At the PBEsol+D3(BJ)+U level, Mg2EuAs2 in P-3m1 shows a largest local spin magnetic moment μ_spin of 6.733 μ_B.
At the CAM-B3LYP level, Ni2CuAgC8N8 in Amm2 shows a largest local spin magnetic moment μ_spin of 0.755 μ_B.
At the r2SCAN0 level, SrMn2F6 in P-31m shows a largest local spin magnetic moment μ_spin of 4.664 μ_B.
At the HSE06 hybrid DFT level, GdOCl in P4/nmm shows a largest local spin magnetic moment μ_spin of 6.872 μ_B.
According to HSE06 hybrid DFT, NaCrTe2 in P-3m1 has a largest local spin magnetic moment μ_spin of 3.363 μ_B.
At the optPBE-vdW level, NdY3S6 in P21/m shows a largest local spin magnetic moment μ_spin of 2.887 μ_B.
According to LDA+U+SOC, NiTa2O6 in P42/mnm has a largest local spin magnetic moment μ_spin of 1.768 μ_B and a maximum absolute local orbital moment of 0.253 μ_B. When it is measured, the ordered moment is 1.93 μB (tri-rutile, for Ni, 2 K, neutron powder diffraction).
At the HISS level, the (11-20) surface of NaNiO6I in P312 (9.9 Å film) shows a largest local spin magnetic moment μ_spin of 0.835 μ_B.
At the DFT (PBEsol) level, BaMoF6 in R-3m shows a largest local spin magnetic moment μ_spin of 1.226 μ_B.
According to HSE06 hybrid DFT, a (001) film of iron difluoride (with a thickness of about 10 Å) (remark: not the ground state) has a largest local spin magnetic moment μ_spin of 3.603 μ_B.
According to r2SCAN+rVV10, the (010) face of strontium iron niobate in P21/c (film thickness 5.6 Å) (remark: not the ground state) has a largest local spin magnetic moment μ_spin of 3.765 μ_B.
According to r2SCAN meta-GGA, HfCrSi2C4 in P3m1 (using the HfTaSi2C4 cell parameters) has a largest local spin magnetic moment μ_spin of 2.062 μ_B.
According to optPBE-vdW, FeBi2PbO6 in R3 (ordered R3 structure with 29% unlike-atom pairs) has a largest local spin magnetic moment μ_spin of 3.613 μ_B.
At the SOGGA level, LiFeTi2O6 in R3 (remark: not the ground state) shows a largest local spin magnetic moment μ_spin of 3.939 μ_B.
According to HSE06 hybrid DFT, the (110) face of K2PuCl6 in C2/m (film thickness 11.7 Å) has a largest local spin magnetic moment μ_spin of 4.249 μ_B.
At the PBE+U level, Ba2MnTaO6 in I4/mmm shows a largest local spin magnetic moment μ_spin of 3.840 μ_B.
According to DFT-LDA, copper(II) metaborate in C2/c (remark: not the ground state) has a largest local spin magnetic moment μ_spin of 0.000 μ_B.
At the TASK level, MnHgSeTe in P3m1 (remark: not the ground state) shows a largest local spin magnetic moment μ_spin of 4.578 μ_B.
According to HSE06 hybrid DFT, the (010) face of Mg2MnGaN4 in Pmn21 (film thickness 11.4 Å) has a largest local spin magnetic moment μ_spin of 1.868 μ_B.
According to HSE06 hybrid DFT, RbCrTeO6 in P312 has a largest local spin magnetic moment μ_spin of 1.183 μ_B.